compound & space group & case & functional & remark & result & measured \\
\hline
CaPb2UO6 & P21/c & - & DFT (r2SCAN) & - & static k value 38 & - \\
a-ZrO2-HfO2-SiO2 (20 mol% HfO2 and 6 mol% SiO2, balance ZrO2) & - & - & r2SCAN+rVV10 & a learned potential made the glass & vibrational specific heat (harmonic, T = 500 K) 0.485 J g⁻¹ K⁻¹; vibrational specific heat (harmonic, T = 600 K) 0.502 J g⁻¹ K⁻¹ & - \\
C14H20O6 & P-1 & - & r2SCAN+rVV10 & - & V/N 9 Å³ per atom & volume 9.40 Å³/atom (294 K, diffraction) \\
a-Ga40O60 & - & S(O) & hybrid DFT (HSE06) & this method missed its lab check; a learned potential made the glass & σ[ε_vert(+1→0) − E_VBM] over sites 0.70 eV; σ[ε_vert(0→+1) − E_VBM] over sites 0.32 eV & - \\
LaNi9Ge4 & I4/mcm & - & DFT (r2SCAN) & - & shortest Ni–Ge bond length 2.37 angstrom; Ni–Ni nearest-neighbor distance 2.39 angstrom; shortest La–Ni bond length 3.24 angstrom & - \\
La3RhPt8 & R-3m & - & DFT (r2SCAN) & - & bare intraband plasma frequency ħω_p 3.02 eV; smallest principal value of unscreened ħω_p 2.36 eV; plasmonic quality factor −ε_1/ε_2 at 633 nm 0.13; solar absorptance of an opaque sample 39 %; fraction of daylight transmitted by a 10-nm-thick film 20 %; hyperbolic bandwidth 0.00 eV & - \\
half-Heusler LiMgBi & - & absolute temperature 300 K & r2SCAN+rVV10 & - & phonon frequency below which 50% of the heat is carried 32 cm⁻¹; phonon frequency below which 90% of the heat is carried 65 cm⁻¹ & - \\
Mg3Sn & Pm-3m & - & r2SCAN, from the optical spectrum & - & free-carrier plasma frequency ω_p 6.91 eV & - \\
CdIr2Se4 & P-3m1 & - & DFT (r2SCAN) & - & ΔE_f -0.3 eV atom⁻¹ & - \\
LaNi9Si2 & I41/amd & - & DFT (r2SCAN) & - & lanthanum electric field gradient (V_zz) 3.28 ×10²¹ V/m²; lanthanum electric field gradient (EFG) asymmetry parameter 0.00; La quadrupolar coupling constant C_Q (absolute value) 16.4 MHz; highest NQR transition frequency for La 3.51 MHz; silicon electric field gradient (V_zz) 2.60 ×10²¹ V/m²; silicon electric field gradient (EFG) asymmetry parameter 0.09 & - \\
LiNCO & Cmcm & - & evGW0@PBEsol & - & theoretical band gap 7.8 eV & - \\
C12H32N2O20P4Sn6 & P-1 & - & r2SCAN+rVV10 & - & shortest H–O bond length 0.98 angstrom; shortest N–H bond length 1.04 angstrom; shortest H–C bond length 1.09 angstrom; shortest P–O bond length 1.51 angstrom; shortest Sn–O bond length 2.07 angstrom & - \\
orthorhombic RuP2 (010) covered by hexagonal MoSe2 (0001) & - & - & r2SCAN+rVV10 with HSE06 band edges & - & ΔE_v (MoSe2 relative to RuP2) 0.54 eV; ΔE_c (MoSe2 relative to RuP2) 0.89 eV & - \\
HfCrB4 & Cmmm & - & DFT (r2SCAN) & - & hafnium electric field gradient (V_zz) -5.59 ×10²¹ V/m²; hafnium electric field gradient (EFG) asymmetry parameter 0.11; Hf quadrupolar coupling constant C_Q (absolute value) 455 MHz; highest NQR transition frequency for Hf 97.4 MHz; chromium electric field gradient (V_zz) 1.93 ×10²¹ V/m²; chromium electric field gradient (EFG) asymmetry parameter 0.57 & - \\
Mg2InB2 & P-6m2 & - & DFT (r2SCAN) & - & ΔE_f -0.1 eV atom⁻¹ & - \\
HfNbAl2 & P4/mmm & - & DFT (r2SCAN) & - & real permittivity ε′ at 633 nm -5.0; imaginary part of the relative permittivity at 633 nm 14 & - \\
In0.3125Al0.6875As0.25Sb0.75/GaSb heterojunction on a (110) GaSb substrate & - & - & HSE06 with spin–orbit coupling & - & ΔE_c (GaSb relative to In0.3125Al0.6875As0.25Sb0.75) -0.343 eV; ΔE_v (In0.3125Al0.6875As0.25Sb0.75 relative to GaSb) -0.360 eV; theoretical band gap of In0.3125Al0.6875As0.25Sb0.75 1.30 eV; theoretical band gap of GaSb 0.598 eV & - \\
Rb3Sb2OCl10 & I4/mmm & - & r2SCAN+rVV10 & - & O 2p PDOS per atom integrated over occupied states 5.1; occupied O 2p band center relative to the Fermi level -3.87 eV; Cl 3p PDOS per atom integrated over occupied states 5.5; occupied Cl 3p band center relative to the Fermi level -3.27 eV & - \\
A-La2O3 & - & Zr(La)–Ge(La) & PBE0 & the host may rearrange around Ge_La–Zr_La(+3) & (3+/2+) level relative to the valence band maximum 0.78 eV & - \\
CaSb2 & Cmcm & - & r2SCAN+rVV10 & - & bare intraband plasma frequency ħω_p 4.75 eV; smallest principal value of unscreened ħω_p 1.52 eV; lowest volume plasmon energy E_p 14.48 eV; plasmonic quality factor −ε_1/ε_2 at 633 nm 0.23; solar absorptance of an opaque sample 37 %; fraction of daylight transmitted by a 10-nm-thick film 32 % & - \\
Ca2YRuO6 & P21/c & - & DFT (r2SCAN) & - & elastic modulus c11 235 GPa; elastic modulus c12 131 GPa; elastic modulus c13 85.5 GPa; elastic modulus c22 274 GPa; elastic modulus c23 83.8 GPa; elastic modulus c33 272 GPa & - \\
TiRuPtGa & I-4m2 & - & DFT (r2SCAN) & - & bare intraband plasma frequency ħω_p 4.82 eV; smallest principal value of unscreened ħω_p 1.78 eV; lowest volume plasmon energy E_p 14.98 eV; solar absorptance of an opaque sample 43 %; fraction of daylight transmitted by a 10-nm-thick film 15 %; hyperbolic bandwidth 1.04 eV & - \\
Mg2GeI6 & P-31m & absolute temperature 300 K & r2SCAN+rVV10 & - & phonon frequency at 50% of cumulative κ_lat (grain size 100 nm) 35 cm⁻¹; phonon frequency at 90% of cumulative κ_lat (grain size 100 nm) 66 cm⁻¹ & - \\
Zr6MnGa2 & P-62m & - & DFT (r2SCAN) & - & Ga 4p PDOS per atom integrated over occupied states 2.5; occupied Ga 4p band center relative to the Fermi level -1.93 eV & - \\
TiAu2 & I4/mmm & (100) plane strained biaxially by +1.2% & DFT (PBEsol) & - & mean density of states in a window of roughly ±0.2 eV centred on E_F 0.606 states/eV per atom; average v_F 2.187 10⁵ m/s; spin polarization ratio near the Fermi energy 28.44 %; largest local magnetic moment (spin contribution) 0.269 Bohr magnetons; energy relative to the unstrained structure 1.184 meV atom⁻¹; average of the two in-plane principal stresses (tension taken as positive) 0.991 GPa & - \\
Na6WP4 & P63mc & absolute temperature 300 K & DFT (r2SCAN) & - & lattice thermal conductivity along the a axis 1.8 W m⁻¹ K⁻¹; LTC along the b-axis 1.8 W m⁻¹ K⁻¹; lattice part of the thermal conductivity along c 2.2 W m⁻¹ K⁻¹ & - \\
Ag3CrS4 & Pmn21 & - & DFT (r2SCAN) & - & worst-axis ρ_0λ 81.8 ×10⁻¹⁶ Ω m²; degree of spin polarization of the current 100 % & - \\
In3AsS2Se4 & Cm & - & MACE-MPA-0+D3(BJ) (machine-learned potential) & - & wavenumber of the lowest-lying optical phonon at the Brillouin zone centre (negative if imaginary) 26.75 cm⁻¹ & - \\
AgTaP2O6(P2O7) & P212121 & - & DFT (r2SCAN) & - & O 2p PDOS per atom integrated over occupied states 4.8; occupied O 2p band center relative to the valence band maximum -4.77 eV & - \\
Y5Rh2Ge & I4/mcm & - & DFT (r2SCAN) & - & mean Bader basin volume V_Bader of Y 18.3 Å^3; mean Bader basin volume V_Bader of Rh 31.1 Å^3; mean Bader basin volume V_Bader of Ge 37.9 Å^3 & - \\
braggite (PdPt3S4) & - & - & DFT (r2SCAN) & - & sulfur electric field gradient (V_zz) -5.07 ×10²¹ V/m²; sulfur electric field gradient (EFG) asymmetry parameter 0.09; S quadrupolar coupling constant C_Q (absolute value) 8.50 MHz; highest NQR transition frequency for S 4.26 MHz & - \\
a-As38Se36Te26 & - & - & r2SCAN with HSE06's shift & a learned potential made the glass & index of refraction at 1550 nm 3.598 & - \\